{"formula": "Cu2FeSbO6", "sg": "P1", "xc": "r²SCAN+U", "energy of formation [eV/atom]": -1.27}
{"formula": "Ti3FeCoIr", "sg": "I4/mmm", "xc": "LDA", "remark": "doubtful: it includes the strain energy of another functional's geometry", "energy of formation [eV/atom]": -0.59}
{"formula": "Au4Hg3", "sg": "Immm", "xc": "vdW-DF3-opt1", "remark": "doubtful: it includes the strain energy of another functional's geometry", "energy of formation [eV/atom]": 0.08}
{"formula": "Sc13Ni6In", "sg": "R-3m", "xc": "r2SCAN", "energy of formation [eV/atom]": -0.38}
{"formula": "HfTiAg4", "sg": "P4/mmm", "xc": "r2SCAN", "energy of formation [eV/atom]": 0.04}
{"formula": "Mg4Zn3O7", "sg": "I4/mmm", "xc": "r2SCAN", "energy of formation [eV/atom]": -2.40}
{"formula": "Zr2Co", "sg": "I4/mcm", "xc": "RPA@r²SCAN", "energy of formation [eV/atom]": -0.21, "measured": "formation enthalpy = -79.3 kJ/mol (by direct synthesis calorimetry)"}
{"formula": "Ta2CSe2", "sg": "R-3m", "xc": "r²SCAN+rVV10", "energy of formation [eV/atom]": -0.92}
{"formula": "InSn3Bi", "sg": "Pnma", "xc": "r²SCAN+rVV10", "energy of formation [eV/atom]": 0.13}
{"formula": "RuCu3Al4", "sg": "P4/mmm", "xc": "TM", "energy of formation [eV/atom]": -0.33}
{"formula": "CaRhPd2Ga4", "sg": "R-3m", "xc": "r2SCAN", "energy of formation [eV/atom]": -0.63}
{"formula": "CoNiAlSi2", "sg": "Pm", "xc": "PBEsol", "energy of formation [eV/atom]": -0.58}